First-principles data

Experiment gives Pb2MoO5 (C2/m) a density of 7.1 g/cm³ (single crystal). According to DFT (PBEsol), Pb2MoO5 (space group C2/m) has a ρ of 7.10 g/cc.
According to HSE06@PBE, CHf2O6 (space group C222) has a theoretical bandgap energy of 6.07 eV.
At the PBEsol+DMFT at 600 K level, FeRb2I4 (space group No. 2) (double counting: following, kelvin: 600) shows a magnetic-ion contribution to the states at the poorer edge of that gap of 79 %.
At the r2SCAN+rVV10 level, In2BiTe2 (space group No. 164) shows a ρ of 6.31 g/cc, a formation energy ΔE_cp relative to the most competing phases of 24 meV per atom and an atomization energy per atom of 2.90 eV per atom.
According to DFT (r2SCAN), CdMgSr (space group No. 189) has a V/N of 30.4 Å³ per atom.
At the PBEsol with the coupling to phonons level, AlSc3B (space group No. 221) shows an electronic heat capacity coefficient γ_el of 25.68 mJ/(mol K²).
According to r2SCAN+U, Ag3Ti2F14 (space group P-1) has a formation energy of -2.48 eV per atom.
According to DFT (r2SCAN), InYSe2 (space group No. 166) has a formation energy of -1.51 eV per atom.
According to DFT (r2SCAN), Co8Fe4Y (space group No. 139) has a ρ of 8.04 g/cc, an atomization energy per atom of 4.76 eV per atom and a DOS(E_F) of 0.871 per eV per atom.
According to MACE-MPA-0 (machine-learned potential), Ni4Pt3Fe5 (space group No. 6) has a lowest ω_opt(Γ) (< 0 if imaginary) of 74.00 1/cm.
According to DFT (PBEsol), Ga2PAs (space group No. 156) (-3% biaxial strain in the (10-10) plane, other dimensions held) (remark: without LO-TO splitting) has a highest-frequency Γ mode without LO–TO splitting of 382 1/cm.
According to DFT (r2SCAN), SnSiGe2O8 (space group No. 5) has a V/N of 15.2 Å³ per atom.
Experiment gives Rh (Fm-3m) a bulk modulus of 280.1 GPa (fcc). According to DFT (PBEsol), Rh has a bulk elastic modulus of 297 GPa.
At the r2SCAN+rVV10 level, the (100) face of BiPtCa (space group No. 216) shows an E_surf of 1.02 J/m2.
According to PET-OMat-S (machine-learned potential), AlIn2P3 (space group No. 119) has a lattice thermal conductivity (κ_xx + κ_yy + κ_zz)/3 at 300 K of 29.61 W m⁻¹ K⁻¹, an in-plane (⊥ c) lattice thermal conductivity at 300 K of 32.91 W m⁻¹ K⁻¹ and an orientation-averaged phonon thermal conductivity at 300 K for isotopically pure material of 29.69 W m⁻¹ K⁻¹.
At the r2SCAN+D4 level, LiOH·H2O (space group No. 12) shows a theoretical bandgap energy of 5.52 eV.
At the DFT (PBEsol) level, a neutral Ti antisite on the Nb site in Ti3NbSi4 (space group No. 47) (under +1% of biaxial strain in the (001) plane (on the ordered crystal's own axes), 32-atom cell) shows a density of electronic states g(E) within roughly 0.4 eV on either side of the Fermi level of 0.625 states/eV per atom.
According to DFT (r2SCAN), YLaBr6 (space group No. 174) has a theoretical bandgap energy of 3.74 eV.
At the DFT (r2SCAN) level, B2SeS (space group No. 160) shows a ρ of 3.49 g/cc, a formation energy ΔE_cp relative to the most competing phases of 43 meV per atom and an atomization energy per atom of 4.78 eV per atom.
According to r2SCAN+U, FeKRb2F6 (space group No. 225) (remark: the magnetic order is undecided) has a site magnetic moment (max.) of 4.09 μ_B, a saturation magnetization of 0.33 T and a magnetic energy difference ΔE = E_other − E_FM (lowest-energy other order) of 0.0 meV per magnetic atom.
In the lab, Rh2Ca (Fd-3m) shows an electron–phonon coupling constant of 0.63 (polycrystal, by McMillan's formula, McMillan equation). At the linear response in PBEsol level, Rh2Ca (space group No. 227) shows a total EPC strength of 1.63.
At the DFT (r2SCAN) level, VCu3O4 (space group No. 31) (remark: without LO-TO splitting) shows a highest-frequency Γ mode without LO–TO splitting of 735 1/cm.
According to DFT (r2SCAN), LuAsO4 (space group No. 141) has an electronic dielectric permittivity ε_el (r2SCAN meta-GGA) of 3.43.
According to r2SCAN+rVV10, PdCaN (space group No. 129) has a site magnetic moment (max.) of 0.44 μ_B, a saturation magnetization of 0.25 T, an absolute DOS spin polarization at E_F of 87 % and a magnetic energy difference ΔE = E_other − E_FM (lowest-energy other order) of 29 meV per magnetic atom.
Experimentally, MnO(OH)2 (amorphous) has a density of 2.58 g/cm³. At the r2SCAN+U level, MnO(OH)2 (space group C2/m) shows a ρ of 3.45 g/cc.
At the DFT (r2SCAN) level, CsB6 (space group Pm-3m) shows a ρ of 4.00 g/cc, a formation energy ΔE_cp relative to the most competing phases of 132 meV per atom, an atomization energy per atom of 5.27 eV per atom and a DOS(E_F) of 0.23 per eV per atom.
At the DFT (PBE) level, RbO (space group No. 194) shows a theoretical minimum vertical band gap of 2.026 eV.
At the DFT (PBEsol) level, HfTiCN (space group No. 123) shows a formation energy of -1.45 eV per atom.
According to DFT (PBE), NbTa2CN2 (space group No. 38) has a density of electronic states g(E) within roughly 0.2 eV on either side of the Fermi level of 0.243 states/eV per atom.
According to r2SCAN+rVV10, GaInPdTe4 (space group No. 82) has a V/N of 30.7 Å³ per atom.
At the DFT (PBE) level, Y2InN3 (space group P-3m1) shows a lowest ω_opt(Γ) (< 0 if imaginary) of 90.50 1/cm.
At the DFT (r2SCAN) level, Tc2PbBaO6 (space group No. 225) shows a site magnetic moment (max.) of 1.50 μ_B, a saturation magnetization of 0.00 T and a magnetic energy difference ΔE = E_other − E_FM (lowest-energy other order) of -406 meV per magnetic atom.